Calculated properties

HgIn2Te4 (I-42m) was studied in r2SCAN+D4, where its volume equals 35 Å3/atom. Measurements on HgIn2Te4 (I-4) find a volume of 33.81 Å³/atom (diffraction). Se vacancy in BaCu2Se2 (Pnma) (site 4c at 0.34 0.25 0.46) was studied in r2SCAN with HSE06 band edges, where its ZPL energy for electron capture by the +2 charge state equals 0.91 eV, its Franck–Condon relaxation energy on electron trapping by the +2 charge state equals 0.31 eV, its ⟨ħω⟩ (e⁻ capture, initial q = +2) equals 13 meV, its Huang–Rhys factor S (lower bound, electron capture, q = +2) equals 23.9, its classical barrier for electron capture by multiphonon emission at a center of charge +2 equals 0.28 eV and its PL band maximum ħω_max for radiative capture of a CBM electron in charge state +2 equals 0.60 eV.